Simulation summary

Zr3Ti3W4Se6S14 (#143) / r2SCAN+rVV10 / heat of formation: -1.28 eV per atom
HfZr2Au (#99) / DFT (r2SCAN) / Drude plasma frequency: 2.86 eV / rms electron group velocity at EF: 3.30 ×10⁵ m/s / product of resistivity and mean free path: 21.6 ×10⁻¹⁶ Ω m² / plasma frequency along the direction where it is lowest: 2.29 eV / highest plasma frequency ωp in any direction: 3.11 eV / ρ × λ (best axis): 18.8 ×10⁻¹⁶ Ω m²
cubic Hf3N4 / HSE06 with spin-orbit coupling where it matters, over all directions / average electron effective mass: 0.41 mₑ
LaY2Ir2PtZn3 (#38) / DFT (r2SCAN) / imaginary part of the interband dielectric function at 0.5 eV: 79 / imaginary part of the interband dielectric function at 0.75 eV: 59 / imaginary part of the interband dielectric function at 1 eV: 41 / imaginary part of the interband dielectric function at 1.25 eV: 36 / imaginary part of the interband dielectric function at 1.5 eV: 29 / imaginary part of the interband dielectric function at 2 eV: 19
NaSi2N3 (#144) / HSEsol / magnetization M: 0.00 μ_B/atom
NiPt2Cu2 (#12) / DFT (r2SCAN) (remark: metallic, and in good metals electrons carry most of the heat) / Pugh's ratio B/G: 3.29 / longitudinal sound velocity vL: 4.44 km s⁻¹ / transverse elastic wave velocity vt: 2.07 km s⁻¹ / average sound speed v_avg: 2.33 km s⁻¹ / Debye temperature θD: 295 K / κL,min: 0.86 W/m·K
Bi2O2Se (#139), +1% uniaxial strain along [001] / DFT (r2SCAN) / volume: 18.7 Å3/atom; vs experiment: unstrained Bi2O2Se (I4/mmm): volume = 18.49 Å³/atom (diffraction)
GeSi7 (P-43m), electrons / HSE06 + spin-orbit coupling / thermopower at 600 K for a doping level of 1e+18 cm⁻³: -528 uV/K / thermopower at 600 K for a doping level of 1e+19 cm⁻³: -337 uV/K / thermopower at 600 K for a doping level of 1e+20 cm⁻³: -181 uV/K / thermopower at 600 K for a doping level of 1e+21 cm⁻³: -85 uV/K
ZnCoSe2 (#115) / r2SCAN+rVV10 / heat of formation: -0.54 eV per atom
YbAmO4 (#166) / DFT (r2SCAN) / average Bader volume per Yb atom: 11.8 Å³ / average Bader volume per Am atom: 13.9 Å³ / average Bader volume per O atom: 12.0 Å³
hexagonal TiB2(10-11) contact on cubic In2O3(110) / r2SCAN+rVV10 with HSE06 band edges (remark: this method failed a lab check: a barrier's change between two metals on one substrate) / ΦBn: -0.54 eV / ΦBp: 3.14 eV
Mo2CoNi (#123), neutral antisite Co on the Mo sublattice (Co_{Mo}), 32-atom cell / GAM / density of states within about 0.4 eV of the Fermi energy: 0.954 states/eV per atom / spin polarization P close to the Fermi level: -1.18 % / total magnetization of the cell: 8.855 μ_B / maximum site-projected spin moment: 1.705 μ_B
MgCdO2 (#166) / DFT (PBEsol) / lowest ω_opt(Γ) (< 0 if imaginary): 154.3 1/cm / relative permittivity εr (electronic contribution, averaged over directions): 4.751 / lattice thermal conductivity (κxx + κyy + κzz)/3 at 300 K: 7.657 W/m·K / in-plane (⊥ c) lattice thermal conductivity at 300 K: 8.067 W/m·K / lattice contribution to the c-axis thermal conductivity at 300 K: 6.838 W/m·K / direction-averaged lattice contribution to the thermal conductivity at 300 K with every element isotopically pure: 7.848 W/m·K
Y2MnFeO6 (P21/c) / r2SCAN+U shifted to the HSE06 gap / theoretical absorption onset energy minus bandgap: 0.39 eV / E_onset (direct absorption, α = 10/μm): 3.24 eV / absorption coefficient at 589 nm from direct transitions: 0.00 per μm / ideal PCE at 0.5 μm absorber thickness (direct transitions only): 7.9 %
Ba2BiInS5 (#36) / r2SCAN+rVV10 / volume: 27.2 Å3/atom; vs experiment: volume = 27.36 Å³/atom (293 K, diffraction)
C4H2Cl2N4O2 (C2/c) / r2SCAN+rVV10 with HSE06 band edges (remark: Its two limits cross in one growth, so at every Fermi level some native defect's formation energy is below zero, and by these energies the crystal would disorder or decompose in that growth) / Fermi-level limit for hole doping measured upward from the top of the valence band: 2.45 eV / n-type Fermi-level limit below the conduction band edge: 3.09 eV
ZrTi3Ag4 (#99) / DFT (r2SCAN) / density of states within about 0.2 eV of the Fermi energy: 0.578 states/eV per atom
PCl3 (#173) / rVV10 / lowest ω_opt(Γ) (< 0 if imaginary): 51.40 1/cm
RbICl2 (#166) / PET-OMat-S (machine-learned potential) / lowest ω_opt(Γ) (< 0 if imaginary): 28.45 1/cm
CaAl2Te4 (P4/nbm), Te vacancy / r2SCAN+rVV10 with HSE06 band edges / zero-phonon line for electron capture in charge state +2: 1.06 eV / Franck–Condon relaxation energy on electron trapping by the +2 charge state: 0.90 eV / average phonon energy ⟨ħω⟩ for electron trapping at a defect of charge +2: 7 meV / Huang–Rhys factor S (lower bound, electron capture, q = +2): 138.6 / classical electron capture barrier ΔEb (initial charge +2): 0.01 eV
AgH2F3 (#15) / DFT (r2SCAN) / average net Bader charge per Ag atom: 0.82 e / average net Bader charge per H atom: 0.74 e / average net Bader charge per F atom: -0.77 e
Ga3AlN4 (P-43m), interstitial N / r2SCAN with HSE06 band edges (remark: further charges may be stable) / no-phonon line energy for hole trapping by the defect in charge state 0: 2.36 eV / lattice relaxation energy for hole capture by the 0 charge state: 1.48 eV / average vibrational quantum for hole capture by a center of charge 0: 67 meV / classical energy barrier for hole capture by multiphonon emission at charge 0: 0.13 eV / Eem (radiative h⁺ capture, initial charge 0): 0.88 eV / emission linewidth at 300 K for hole capture by the 0 charge state: 0.80 eV
Ca4GdO(BO3)3 (#8) / hybrid DFT (HSE06) / bulk modulus K: 104 GPa
Na2KPS4 (#121), on the lattice of Na2TlPS4 / hybrid DFT (HSE06) / theoretical Eg: 3.76 eV
Cd2Ge2As3P (C2) / the study of doping limits (r2SCAN+rVV10, against HSE06's band edges) / depth of the n-type pinning level below the bottom of the conduction band: -0.37 eV / p-type doping limit above the VBM: -0.25 eV / doping limit (lesser of n-type and p-type): -0.37 eV
Rb2PbRhCl8 (#2) / r2SCAN+rVV10 / effective hole mass along a direction 12 degrees from the crystallographic b axis: 1.4 mₑ / valence-band hole effective mass at an angle of 20° to the reciprocal axis a*: 3.3 mₑ / hole eff. mass (2° from ab-plane normal): 20 mₑ
15R-SiC, at 300 K / DFT (r2SCAN) / frequency below which phonons contribute 50% of κL: 179 1/cm / frequency below which phonons contribute 90% of κL: 362 1/cm
Au2In2Se3S (#5) / r2SCAN and r2SCAN+rVV10 (remark: signs depend on the cell's orientation) / ionic Pockels tensor component r61^ion: -2.82 pm/V / ionic Pockels tensor component r41^ion: 3.15 pm/V / ionic Pockels tensor component r12^ion: -0.75 pm/V / ionic Pockels tensor component r63^ion: 1.09 pm/V / ionic Pockels tensor component r52^ion: 0.50 pm/V / ionic Pockels tensor component r43^ion: -0.02 pm/V
Ca4SiN4 (#14), Li replacing Ca (Li_{Ca}), site 4e at 0.35 0.65 0.23 / r2SCAN with HSE06 band edges / number of unpaired electrons in the 0 charge state: 1 / number of unpaired electrons in the -1 charge state: 0.00
Pb8Zn(BO3)6 (R-3) / DFT (r2SCAN) / Vzz(Zn): -1.40 ×10²¹ V/m² / electric field gradient asymmetry η at the zinc nucleus: 0.00 / absolute value of eQV_zz/h at the zinc nucleus: 4.14 MHz / highest pure quadrupole resonance frequency of zinc: 1.24 MHz / Vzz(B): 2.63 ×10²¹ V/m² / electric field gradient asymmetry η at the boron nucleus: 0.00
ZnMnF4 (#14) / r2SCAN+U / rms vibrational amplitude of zinc along a single axis at T = 298 K: 0.089 Å / rms vibrational amplitude of manganese along a single axis at T = 298 K: 0.094 Å / rms vibrational amplitude of fluorine along a single axis at T = 298 K: 0.115 Å
ZnIn2SnP4 (#121), O replacing P (O_{P}) / the study of a defect in HSE06 (with r2SCAN's lattice and size correction) / donor ionisation energy EC − ED calculated with HSE06: 0.43 eV / HSE06 trap depth of the deepest defect level, relative to the nearest band edge: 0.43 eV